HSE06 predicts that orthorhombic La₃SbO₄Cl₄ (space group Pmm2, #25) has a calculated E_g^dir of 4.76 eV, a calculated E_g^SOC of 4.66 eV and a calculated minimum direct band gap with spin-orbit coupling of 4.72 eV.

r2SCAN gives Ca3Au8Al3 (space group C2/m) an abs. cross section per particle volume (small sphere in water, 400–700 nm) of 24 μm²/μm³ and an abs. cross section per particle volume (small sphere in water, 700–1350 nm) of 3.9 μm²/μm³.

r2SCAN predicts that monoclinic Cu₂Zn(PO₄)(OH)₃·2H₂O (space group P2₁/c, #14) has a total magnetic moment per atom of 0.00 μB per atom.

r2SCAN gives orthorhombic Hf₂ZrIr₂In₃ (space group Amm2, #38) a density of states at the Fermi energy including spin-orbit interaction of 0.32 per eV per atom.

r2SCAN predicts that hexagonal Ta₂Mn₃Cu (space group P6₃/mmc, #194) has a largest atomic magnetic moment of 2.98 μ_B, a saturation magnetization of 0.00 T, a magnitude of the spin polarisation of the Fermi-level density of states of 0.00 % and a min(E_non-FM) − E_FM of -152 meV per magnetic atom.

HSE06 predicts that orthorhombic ScCuSnS₃ (space group Ama2, #40) has a calculated energy band gap of 1.46 eV.

r2SCAN+rVV10 gives NaHF₂ (011̄2) with a trigonal SiO₂ (011̄1) overlayer a shortest nearest-neighbor distance across the interface of 1.05 Å.

AMSET without the carriers' screening of phonons (r2SCAN's bands fitted to HSE06's, with spin-orbit coupling) predicts that orthorhombic CdP (space group Pbca, #61) (temperature: 900, bands: hse06, carriers: electrons, doping: 19) has an AMSET-calculated electron mobility μ_e at 900 K of 31 cm² V⁻¹ s⁻¹, a μ_e (AMSET, 900 K, second-best axis) of 32 cm² V⁻¹ s⁻¹, a relative contribution of polar optical phonons to electron scattering in the pure crystal at 900 K of 90 %, an inverse electron lifetime due to polar phonons in the impurity-free crystal at 900 K of 135.1 per ps, an AMSET-calculated mobility at 900 K for an electron concentration of 10¹⁹ cm⁻³ of 29 cm² V⁻¹ s⁻¹ and an electrical conductivity σ calculated with AMSET for 10¹⁹ cm⁻³ electron doping at 900 K of 46 S/cm.

r2SCAN predicts that tetragonal Zr₂RuPtSb₂ (space group I4̄2d, #122) has a CBM effective mass of 1.20 m0.

PET-MAD-S 1.6 (machine-learned potential) gives hexagonal SnSi₃ (space group P6̄m2, #187) a lowest zone-center optical phonon frequency (negative if imaginary) of 52.39 cm⁻¹.

r2SCAN+rVV10 predicts that rhombohedral Ca₄MgSe₅ (space group R3̄m, #166) (T/K = 600) has a cubic force at classical thermal amplitudes (% of harmonic) of 27, a four-phonon percentage of the total scattering rate of heat-carrying phonons of 21 and a wave-like tunneling share of κ_L in percent of 14.

r2SCAN predicts that a (101)-oriented surface of tetragonal MgMnRh₄Ga₂ (space group P4/mmm, #123) (terminated by half a plane of Rh over MgMn) has an electron work function of 4.09 eV.

r2SCAN predicts that the (021) surface of LiBS2O8 (space group Pc) (ending in 2 O (out of 3 O) over half a plane of O and O, from the bulk band edges) has a surface ionization potential of 9.38 eV.

r2SCAN predicts that hexagonal MnIr₃ (space group P6₃/mmc, #194) has a crystallographic density D_x of 18.87 g/cc, a signed distance to the hull of all other phases (positive above) of 53 meV per atom, an atomisation energy per atom of 6.33 eV atom⁻¹ and a N(E_F) of 0.95 per eV per atom.

r2SCAN+U gives tetragonal FeIn(AsO₄)₂ (space group I4̄m2, #119) (T/K = 600) an a-axis phonon thermal conductivity κ_ph of 2.1 W m⁻¹ K⁻¹, a lattice thermal conductivity along the b axis of 2.1 W m⁻¹ K⁻¹ and a phonon thermal conductivity parallel to c of 2.1 W m⁻¹ K⁻¹.

HISS predicts that TiOs2Ge (space group Fm-3m) (remark: doubtful) has a calculated smallest direct gap of 1.049 eV.

r2SCAN+U gives monoclinic KAgV₂Te₂O₁₂ (space group Cm, #8) a shear modulus μ of 32 GPa and a modulus of elasticity in tension of 85 GPa.

mBEEF gives hexagonal Fe₃Ge (up-up-down-down magnetic structure) a near-Fermi-level density of states (DOS, window half-width ≈ 0.4 eV) of 0.692 states/eV per atom and a maximum local spin moment of 2.503 μ_B. In the lab, Fe3Ge (hexagonal kagome, Mn3Sn type, P63/mmc) shows an ordered moment of 2 μB (for Fe).

r2SCAN gives YIn₃ on top of InP (001) an interface energy per unit area of 0.20 J/m2.

r2SCAN+rVV10 predicts that K2ZnBr4 (space group P21/m) has a ratio of bulk to shear moduli (K/G) of 3.00, a longitudinal sound velocity of 2.46 km s⁻¹, a transverse sound velocity of 1.18 km s⁻¹, an average speed of sound of 1.33 km s⁻¹, a characteristic Debye temperature Θ of 124 K and a κ_min of 0.27 W m⁻¹ K⁻¹.

r2SCAN+rVV10 gives MgGeP₂ (110) with a RbErS₂ (101̄1) overlayer a work of separation (WoS) of 0.47 J/m2, a shortest nearest-neighbor distance across the interface of 2.30 Å and a potential step due to the interface dipole of -1.83 eV.

r2SCAN+rVV10 gives triclinic C₁₆H₁₆N₂O₃ (space group P1̄, #2) a valence-band hole effective mass at an angle of 7° to a of 5.1 m0 and an effective hole mass along a direction 5 degrees from the crystallographic b axis of 6.3 m0.

r2SCAN+rVV10 predicts that orthorhombic ZrGeTeSe₃ (space group Cmc2₁, #36) has a 4d-projected electron count per Zr site in the occupied bands of 2.9, an occupied Zr 4d band center relative to the valence band maximum of -2.84 eV, a 4s-projected electron count per Ge site in the occupied bands of 1.6, an occupied Ge 4s band center relative to the valence band maximum of -8.08 eV, a 4p-projected electron count per Ge site in the occupied bands of 2.2 and a 5s-projected electron count per Te site in the occupied bands of 1.9.

HSE06 predicts that monoclinic KNaTeO₄ (space group P2₁/m, #11) has a calculated E_g^dir of 4.60 eV, a calculated E_g^SOC of 4.61 eV and a calculated minimum direct band gap with spin-orbit coupling of 4.61 eV.

r2SCAN gives CuSeO4 (space group C2/c) a phonon cut-off frequency ν_max of 899 cm⁻¹, a highest zone-center longitudinal optical phonon frequency of 896 cm⁻¹, a mean phonon frequency of 397 cm⁻¹, a Debye temperature θ_D from the average phonon frequency of 761 K, a widest phononic band gap of 249 cm⁻¹ and a phonon zero-point energy E_ZP of 73.8 meV per atom.

HSE06 predicts that orthorhombic RbTlSO₄ (space group Cmcm, #63) has a calculated E_g^dir of 4.70 eV, a calculated E_g^SOC of 4.41 eV and a calculated minimum direct band gap with spin-orbit coupling of 4.41 eV.

r2SCAN predicts that rhombohedral MgCrBr₆ (space group R3̄, #148) has a total magnetic moment per atom of 0.25 μB per atom.

r2SCAN gives CaTi4O9 (space group P4/n) (at 600 K) a lattice thermal conductivity (k_L) of 3.2 W m⁻¹ K⁻¹, a κ_lat without phonon-isotope scattering of 3.2 W m⁻¹ K⁻¹, a lattice thermal conductivity including grain-boundary scattering (100 nm grains) of 2.9 W m⁻¹ K⁻¹, a lattice heat diffusivity of 1.0 mm²/s, a C_V/V of 3.10 MJ/(m³ K) and an anharmonic phonon line width in % of frequency (heat-capacity-weighted average) of 3.3.

r2SCAN predicts that La4IrIn3 (space group P4/mmm) has a density of states at the Fermi energy including spin-orbit interaction of 0.71 per eV per atom.

r2SCAN gives a (100)-oriented surface of tetragonal AlTa₂O₆ (space group P4₂/mnm, #136) an E_surf of 1.23 J/m2.

HSE06 gives monoclinic C₂H₄N₂O₂ (space group P2₁/c, #14) a calculated E_g^dir of 3.29 eV and a calculated E_g^SOC of 3.21 eV.

r2SCAN+U predicts that tetragonal GaV₂O₄ (space group I4₁/amd, #141) has an electric field gradient V_zz at Ga of -0.70 ×10²¹ V/m², an electric field gradient asymmetry η at the gallium nucleus of 0.02, a Ga quadrupolar coupling magnitude of 2.90 MHz, a highest NQR transition frequency for Ga of 1.45 MHz, an electric field gradient V_zz at V of -4.32 ×10²¹ V/m² and an electric field gradient asymmetry η at the vanadium nucleus of 0.59.